First-principles data

Within DFT (r2SCAN), rhombohedral CaAl2O4 [No. 166] is found to have a density of 3.34 g/cm³ and a cohesive energy of 6.08 eV/atom. In experiments on CaAl2O4 (phase not stated), the density is 2.981 g/cm³ (298 K, monoclinic).
BaPd2As2 [P4/mmm] was studied in DFT (r2SCAN), where its highest phonon frequency equals 231 cm-1, its mean phonon frequency equals 115 cm-1, its Debye temperature of the mean phonon frequency equals 221 K, its widest phonon gap equals 0 cm-1, its zero point energy equals 21.5 meV/atom and its isochoric specific heat at 298 K equals 0.242 J/(g K). As measured, it has a Debye temperature of 248 K (CeMg2Si2-type, primitive tetragonal, single crystal, calorimetric, low-temperature heat capacity).
orthorhombic W3Pt11 [No. 38] was studied in DFT (r2SCAN), where its mean Bader basin volume (W) equals 12.5 Å³ and its mean Bader basin volume (Pt) equals 16.0 Å³.
Within DFT (r2SCAN), the (112) facet of orthorhombic ScCo2CP [No. 63] (Co termination above P) is found to have an outer atoms move out from slab middle (Co) of -0.24 Å.
Zr2S [P63/mmc] was studied in PET-OMAD-S (machine-learned potential), where its bulk modulus equals 111 GPa.
tetragonal Nb2Co2GaSb [No. 122] was studied in DFT (r2SCAN), where its bulk over shear modulus equals 1.87, its longitudinal sound speed equals 6.02 km/s, its transverse sound speed equals 3.36 km/s, its mean sound speed equals 3.74 km/s, its Debye temperature equals 439 K and its minimum lattice thermal conductivity equals 1.1 W/(m K).
Within DFT-PBEsol, HfTiMo2 [P4/mmm] (remark: doubtful) is found to have a resistivity from phonons at 300 K (in the basal plane) of 43.05 μΩ cm, a resistivity from phonons at 300 K (along c) of 45.11 μΩ cm, an electron-phonon coupling constant λ of 2.157 and an electrons' mean free path at 300 K of 1.214 nm.
Within r2SCAN+rVV10, trigonal HfAs2S2 [No. 164] is found to have a bulk modulus of 33 GPa.
Within r2SCAN+U shifted to the HSE06 gap, trigonal Tl3CdNi2F9 [No. 164] is found to have a refractive index at long wavelengths of 1.82, an electronic permittivity of 3.30, a refractive index at 589 nm of 1.85, a birefringence at long wavelengths of 0.001, a birefringence at 589 nm of 0.001 and a Abbe number of 33.
Within r2SCAN+rVV10, monoclinic NbV3Te8 [No. 8] is found to have an elastic constant (C44) of 10.3 GPa, an elastic constant (C55) of 9.1 GPa, an elastic constant (C66) of 26.3 GPa, an elastic constant (C15) of -0.4 GPa, an elastic constant (C25) of 0.9 GPa and an elastic constant (C35) of 0.0 GPa.
Within r2SCAN+rVV10 with HSE06 band edges, a film of scandium trialuminide (111) on Mg-terminated potassium magnesium fluoride (001) is found to have an electron barrier of 3.95 eV.
Within r2SCAN+U and HSE06, tetragonal Ag2NiVS4 [No. 111] (remark: signs depend on the cell's orientation) is found to have a piezoelectric strain coefficient (d14) of 4.6 pC/N and a piezoelectric strain coefficient (d36) of 1.3 pC/N.